{"formula": "PbV2O6", "sg": "#12", "xc": "DFT-r2SCAN", "remark": "without LO-TO splitting", "highest optical phonon frequency at Γ [cm⁻¹]": 977}
{"formula": "LiSn3SbTe5", "sg": "#160", "xc": "r2SCAN+rVV10", "V/N [Å3/atom]": 30.6}
{"formula": "B1 HfN", "xc": "PET-OMAD-S (machine-learned potential)", "longitudinal wave speed cL in a polycrystal [km s⁻¹]": 5.822, "transverse acoustic velocity vT in polycrystalline form [km s⁻¹]": 3.369, "Debye temperature derived from elastic moduli [K]": 495.1, "experiment": "Debye temperature 421 K (calorimetric)"}
{"formula": "HfSeTe", "sg": "P3m1", "case": "sheet, 3 layers", "xc": "DFT (LDA)", "cleavage energy Ecl [J m-2]": 0.25}
{"formula": "PbO2", "sg": "#166", "xc": "r2SCAN+rVV10", "shear modulus of elasticity [GPa]": 36, "Young's modulus of elasticity [GPa]": 95}
{"formula": "KAgTe2", "sg": "#127", "xc": "r2SCAN+rVV10", "ρ [g/cm^3]": 5.10, "energy relative to competing phases [meV/atom]": 98, "atomization energy per atom [eV atom⁻¹]": 2.76}
{"formula": "corundum-type In2O3", "sg": "R-3c", "xc": "DFT-r2SCAN", "static dielectric constant ε0": 12.1}
{"formula": "Nb2C", "sg": "#164", "xc": "PET-OMAD, quasi-harmonic to first order (on a structure that the potential relaxed and DFT didn't)", "MLIP-predicted CLTE at T = 300 K, averaged over the three axes [×10⁻⁶ K⁻¹]": 4.9, "average coefficient of linear thermal expansion between 300 and 1000 K from a machine-learned interatomic potential [×10⁻⁶ K⁻¹]": 5.6, "mean Grüneisen constant at 300 K using a machine-learned force field": 1.15, "linear thermal expansion coefficient along the a axis at 300 K from a machine-learning potential [×10⁻⁶ K⁻¹]": 5.9, "b-axis CTE at 300 K (ML potential) [×10⁻⁶ K⁻¹]": 5.9, "linear thermal expansion coefficient αc at 300 K calculated with a machine learning interatomic potential [×10⁻⁶ K⁻¹]": 2.9, "experiment": "Nb2C (phase not stated): linear thermal expansion coefficient 7 10⁻⁶/K (285 to 463 K), linear thermal expansion coefficient 8.7 10⁻⁶/K (along c)"}
{"formula": "CdSbS2Br", "sg": "#12", "case": "antimony-site silicon, x_Si = 25%", "xc": "PBE+D3(BJ)", "total spin magnetic moment of the cell [μ_B]": 1, "maximum spin magnetic moment on a single atom [μ_B]": 0.530}
{"formula": "FePd2Cu", "sg": "#139", "xc": "DFT-PBE", "largest local moment [μ_B]": 3.24, "μ_0M_s [T]": 0.80, "absolute spin polarisation at the Fermi level [%]": 45, "energy advantage of parallel spin alignment over the best alternative arrangement [meV per magnetic atom]": 54}
{"formula": "LiAlSi", "sg": "F-43m", "case": "at 7.5 GPa", "xc": "DFT-PBEsol", "lowest zone-centre optic mode frequency (negative when imaginary) [cm⁻¹]": 390.2}
{"formula": "Li3Ni4SbO8", "sg": "#12", "xc": "r2SCAN+U", "calculated minimum direct band gap [eV]": 2.29}
{"formula": "RuO2", "sg": "#136", "xc": "PET-OMAD-S (machine-learned potential)", "remark": "without LO-TO splitting", "highest optical phonon frequency at Γ [cm⁻¹]": 713, "experiment": "highest zone-centre phonon 716 cm⁻¹ (rutile, single crystal, B2g, highest of Raman-active modes only, Raman scattering)"}
{"formula": "zircon TbVO4", "xc": "DFT-r2SCAN", "formation enthalpy [eV atom⁻¹]": -3.32}
{"formula": "face-centered cubic Ag", "xc": "GFN1-xTB (tight binding)", "V/N [Å3/atom]": 18.9, "experiment": "volume 17.05 Å³/atom (293 K, diffraction)"}
{"formula": "CsCl-type RhAl", "case": "external pressure of 1.5 GPa", "xc": "DFT-PBEsol", "density of states N(E) averaged over approximately EF ± 0.2 eV [states/eV per atom]": 0.261, "⟨vF⟩ [10⁵ m/s]": 5.761, "Drude ħω_p (rms average over x, y and z) [eV]": 4.927, "direction-averaged resistivity scaling figure of merit (ρ0λ) [10⁻¹⁶ Ω m²]": 17.03}